Calculated properties

| Crystal | Symmetry | Functional | ΔEf [eV atom⁻¹] | observed |
|---|---|---|---|---|
| Se3Sr2 | P-1 | PET-OMAD-S (machine-learned potential) | -1.57 | - |
| TiV2Ir | P42/mmc | r²SCAN | -0.57 | - |
| Pb3Sc5 | P63/mcm | rVV10 | -0.40 | formation enthalpy -490.4 kJ/mol (high-temperature direct synthesis calorimetry) |
| B2GaHf2Rh5 | P4/mbm | r²SCAN | -0.89 | - |